DFT results

Compound & Space group & System & experimental value & Functional & Remark & Result \\
\hline
Al2Si4O12 & #2 & - & - & r²SCAN+rVV10 & - & constant-volume specific heat capacity at 298 K 0.753 kJ/(kg K) \\
VCrAl & I4mm & - & - & r²SCAN & - & bulk-to-shear modulus ratio 1.16; P-wave velocity VP 7.09 km/s; shear sound velocity 4.49 km/s; average acoustic velocity 4.93 km/s; Debye temperature TD 610 K; amorphous limit of the lattice thermal conductivity 1.5 W/m-K \\
zinc-blende aluminum nitride & - & under uniaxial strain of +4.5% in the [001] direction & unstrained AlN (P63mc): volume 10.43 Å³/atom (diffraction) & MS-B86bl & - & cell volume per atom 10.8 Å³ per atom \\
CsOsP & P4/nmm & - & - & r²SCAN+rVV10 & - & net magnetization 0.05 μB per atom \\
PdEuKO3 & #12 & - & - & r²SCAN & - & spin splitting between the valence band edges 0.04 eV; E_CBM(opposite spin) − E_CBM 0.74 eV \\
KH7C3O3 & #12 & - & - & r²SCAN+rVV10 & - & dNN(H–O) 1.04 Å; dNN(H–C) 1.10 Å; dNN(C–O) 1.40 Å; dNN(K–O) 2.69 Å \\
thiospinel Rh2CoS4 & - & temperature: 300 K & - & r²SCAN & - & median free path of the heat carriers 170 nm; median vg of heat-carrying phonons 3.1 km/s; median lifetime of the phonons responsible for heat conduction 52 ps \\
RuWV14 & #65 & - & - & r²SCAN & - & E_f -0.10 eV/atom \\
NbMoSi & P-62m & - & - & r²SCAN & - & average interband ε₂ between 800 and 2500 nm 30 \\
Cd4KAs3 & #166 & - & - & r²SCAN+SOC & The undoped crystal's own electrons and holes change the coefficient by 10 μV/K or more up to 10¹⁹ per cm³ at 300 K, up to 10²⁰ at 600 K and up to 10²⁰ at 900 K, and the second set's often at heavier doping and lower temperature too. Those values, of which some even have their sign reversed, hang on the gap, and on giving electrons and holes the same relaxation time. r2SCAN usually makes a gap too narrow & intrinsic Saa(300 K) -114 μV/K; intrinsic Saa(600 K) -92 μV/K; intrinsic Saa(900 K) -79 μV/K; undoped c-axis Seebeck coefficient at room temperature 188 μV/K; undoped c-axis Seebeck coefficient at 600 K 191 μV/K; undoped c-axis Seebeck coefficient at 900 K 170 μV/K \\
NiP2O7 & #4 & temperature: 600 K & - & r²SCAN+U & - & frequency at 50% cumulative lattice thermal conductivity for 100 nm grains 98 cm^-1; frequency at 90% cumulative lattice thermal conductivity for 100 nm grains 361 cm^-1 \\
NpCuPO & P4/nmm & - & - & r²SCAN & - & dNN(Np–O) 2.31 Å; dNN(Cu–P) 2.37 Å \\
CoMnNb & #74 & - & - & r²SCAN & - & current spin polarization along the optimal direction 11 %; maximum altermagnetic spin splitting 0.69 eV; average altermagnetic spin splitting 0.151 eV; stabilization energy of the best altermagnetic state over the best non-altermagnetic state 4.5 meV per magnetic atom \\
HgCs2F4 & #139 & - & - & r²SCAN & - & distance to the convex hull 0.0 meV/atom; cohesive energy (E_coh) 3.17 eV/atom; density 5.75 g/cm3; ΔHf (incl. SOC) -2.402 eV/atom \\
Bi3SnAu4Ba2 & #115 & - & - & r²SCAN+rVV10 & - & E_f -0.57 eV/atom \\
HfTi2NiCu2Al3 & Amm2 & - & - & r²SCAN & - & shear elastic modulus 79.2 GPa; elastic modulus 201 GPa; ν 0.27; density 6.70 g/cm3; bulk modulus 144 GPa; universal elastic anisotropy index 0.68 \\
AuGe3Te4 & #44 & - & - & r²SCAN+rVV10 & - & ωp 4.58 eV; Fermi velocity vF (rms) 8.20 ×10⁵ m/s; product of electrical resistivity ρ and carrier mean free path λ 20.2 ×10⁻¹⁶ Ω m²; lowest plasma frequency ωp 3.40 eV; highest plasma frequency ωp in any direction 6.12 eV; resistivity–mean free path product along the best axis 12.3 ×10⁻¹⁶ Ω m² \\
Ba3In2Se6 & I4/mmm & - & - & vdW-DF-C09 & - & E_f -1.43 eV/atom \\
platinum triiodide & #15 & interstitial H atom, under the most favorable growth conditions for the defect & - & r²SCAN+rVV10 with HSE06 band edges & - & defect formation energy with EF halfway between the VBM and CBM 0.84 eV \\
V2HfBa3O9 & #5 & - & - & r²SCAN+U & - & vibrational free energy at 50 K 57 meV/atom; vibrational free energy at 100 K 56 meV/atom; vibrational free energy at 200 K 45 meV/atom; vibrational free energy at 298 K 26 meV/atom; vibrational free energy at 600 K -70 meV/atom; vibrational free energy at 1000 K -253 meV/atom \\
Mg2NF & #141 & - & - & r²SCAN & - & r.m.s. amplitude of thermal vibration of Mg along the c-axis at T = 298 K 0.078 Å; u_rms of Mg perpendicular to c at 298 K 0.071 Å; r.m.s. amplitude of thermal vibration of N along the c-axis at T = 298 K 0.068 Å; u_rms of N perpendicular to c at 298 K 0.066 Å; r.m.s. amplitude of thermal vibration of F along the c-axis at T = 298 K 0.157 Å; u_rms of F perpendicular to c at 298 K 0.078 Å \\
Al4P2AsSb & #38 & +0.75% (001) biaxial strain & - & r²SCAN+D3(BJ) & - & calculated lowest direct band-gap energy E_dir 0.996 eV \\
Ag on AlN(000-1) & - & - & - & r²SCAN with HSE06 band edges & this method failed its lab check & n-type Schottky barrier 5.19 eV; p-type Schottky barrier 0.41 eV \\
MoO3 & P63/m & interstitial H & - & r²SCAN with HSE06 band edges & - & (0/+1) donor level above the valence band 3.30 eV; (0/+1) donor level below the conduction band 1.02 eV \\
Al2MgTe4 & #82 & temperature: 300 K & - & r²SCAN+rVV10 & - & phonon frequency at which cumulative κ_lat reaches 50% of the total 35 cm^-1; phonon frequency at which cumulative κ_lat reaches 90% of the total 79 cm^-1 \\
In2Ag2Se3S & #5 & - & - & r²SCAN+rVV10 and r²SCAN & signs depend on the cell's orientation & piezoelectric stress constant (e34) 0.15 C/m2; piezoelectric stress constant (e36) 0.17 C/m2 \\
PaScGe2O8 & #119 & - & - & r²SCAN & - & dNN(Ge–O) 1.74 Å; dNN(Sc–O) 2.16 Å; dNN(Pa–O) 2.19 Å \\
C4H5N5O4 & #7 & - & - & r²SCAN+rVV10 & - & conduction-band effective mass 5.00 m_0 \\
CaNb2O6 & C2/m & - & - & PBEsol & - & conduction-band effective mass 1.17 m_0 \\
Rh2O3(II)-type gallium oxide & - & - & Ga2O3 (beta, monoclinic, C2/m): electron mass 0.28 m_e; Ga2O3 (β, C2/m): electron mass 0.28 m_e (isotropic average, n-type, optical Hall effect) & r²SCAN & - & electron mass parallel to the c-axis 0.24 m_0; electron effective mass along b 0.24 m_0; me* along a 0.25 m_0 \\
tetragonal YSi2(001) on rhombohedral MoS2(0001) & - & - & - & r²SCAN+rVV10 & - & minimum atom–atom distance between film and substrate 2.88 Å; dipole potential step across the interface -0.13 eV \\
hexagonal Sm(0001) on orthorhombic SiS2(100) & - & - & - & r²SCAN+rVV10 & - & minimum atom–atom distance between film and substrate 2.74 Å; dipole potential step across the interface -0.942 eV \\